First-principles data

Formula & Symmetry & System & observed & Theory & Remark & Highest zone-center phonon frequency [cm⁻¹] \\
\hline
CuPtRhS$_{4}$ & Imma, No. 74 & - & - & r²SCAN & without LO-TO splitting & 389 \\
Hf3Te5Se & R3 & - & - & optB88-vdW & without LO-TO splitting & 187 \\
In$_{3}$AlNP$_{3}$ & Cm, No. 8 & [001], [010] shear strain component = +3.6% & - & MACE-MPA-0 (machine-learned potential) & without LO-TO splitting & 489 \\
Sr3CrTi2O9 & C2/m & - & - & r2SCAN+U & without LO-TO splitting & 830 \\
TlBF4 & Pnma & - & - & r²SCAN & without LO-TO splitting & 1145 \\
Nb$_{5}$Ag & Cmmm, No. 65 & under uniaxial strain of +3% in the [100] direction & - & r²SCAN & without LO-TO splitting & 231 \\
Ca$_{2}$LaTaO$_{6}$ & R-3, No. 148 & - & - & PBEsol & without LO-TO splitting & 754 \\
Ba$_{2}$IrNiO$_{6}$ & Fm-3m, No. 225 & - & - & CHGNet 0.3.0 (machine-learned potential) & without LO-TO splitting & 615 \\
In$_{2}$AlGaS$_{4}$ & I-42m, No. 121 & - & - & HSE06 & without LO-TO splitting & 483 \\
InS & R-3m & - & InS (Pnnm): highest zone-centre phonon 317.6 cm⁻¹ (single crystal, 300 K, Raman scattering) & r2SCAN+D3(BJ) & without LO-TO splitting & 298 \\
PbBi$_{2}$O$_{4}$ & R-3m, No. 166 & - & - & r2SCAN+rVV10 & without LO-TO splitting & 661 \\
AuCoCl$_{3}$ & Cmc2$_{1}$, No. 36 & - & - & PET-OMat-S+D3(BJ) (machine-learned potential) & without LO-TO splitting & 332 \\
BAl4N2As3 & I-4m2 & - & - & r²SCAN & without LO-TO splitting & 637 \\
magnesium germanium nitride & I-42d, No. 122 & - & - & r²SCAN & without LO-TO splitting & 754 \\
BePb4S5 & R-3m & - & - & MACE-MPA-0 (machine-learned potential) & without LO-TO splitting & 280 \\
SrYIr$_{4}$ & F-43m, No. 216 & - & - & PBEsol & without LO-TO splitting & 211 \\
Au$_{4}$SrAs$_{2}$ & R-3m, No. 166 & - & - & MACE-MPA-0 (machine-learned potential) & without LO-TO splitting & 117 \\
Zn$_{7}$Se$_{5}$Te$_{2}$ & R3m, No. 160 & - & - & r²SCAN & without LO-TO splitting & 240 \\
CoAsO$_{4}$ & C2/m, No. 12 & - & - & r2SCAN+U+rVV10 & without LO-TO splitting & 693 \\
FeSO$_{4}$·2H$_{2}$O & Pccn, No. 56 & - & - & r2SCAN+U & has imaginary modes; without LO-TO splitting & 3769 \\
Ti2NbCo3 & Imma & - & - & PET-OMat-S (machine-learned potential) & without LO-TO splitting & 302 \\
Bi$_{6}$TiO$_{8}$(PO$_{4}$)$_{2}$ & C2, No. 5 & - & - & r²SCAN & without LO-TO splitting & 1104 \\
VWN & P31m & - & - & MACE-MPA-0 (machine-learned potential) & without LO-TO splitting & 453 \\
CaSn(SO$_{4}$)$_{3}$ & R3c, No. 161 & - & - & r²SCAN & without LO-TO splitting & 1351 \\
anti-Ruddlesden-Popper Sr$_{4}$Sb$_{2}$O & - & - & - & r²SCAN & without LO-TO splitting & 303 \\
SrBrF$_{5}$ & P2$_{1}$/m, No. 11 & - & - & PBE0 & without LO-TO splitting & 650 \\
CoPdAg$_{2}$In & P3m1, No. 156 & (0001) biaxial strain, ε$_{∥}$ = +2.4%, ε$_{⊥}$ = 0 & - & r²SCAN & without LO-TO splitting & 187 \\
Cd$_{2}$HgZn$_{3}$S$_{6}$ & P3m1, No. 156 & - & - & r²SCAN & without LO-TO splitting & 339 \\
8H-zinc sulfide & - & (10-10) biaxial strain, ε$_{∥}$ = -3.6%, ε$_{⊥}$ = 0 & unstrained ZnS (F-43m): highest zone-centre phonon 277 cm⁻¹ (Raman scattering at room temperature) & Stillinger-Weber (force field) & without LO-TO splitting & 572 \\
NiSn$_{2}$ & R-3m, No. 166 & lattice parameters set to AuSn$_{2}$ values & - & MACE-MPA-0 (machine-learned potential) & doubtful; without LO-TO splitting & 82 \\
cesium hexafluorobromate & R-3m, No. 166 & biaxially strained by +2.25% in the (11-20) plane & unstrained CsBrF6 (R-3): highest zone-centre phonon 562 cm⁻¹ (powder, Raman) & PET-OMat-S+D3(BJ) (machine-learned potential) & without LO-TO splitting & 534 \\
LiErSe2 & R-3m & - & - & r²SCAN & without LO-TO splitting & 252 \\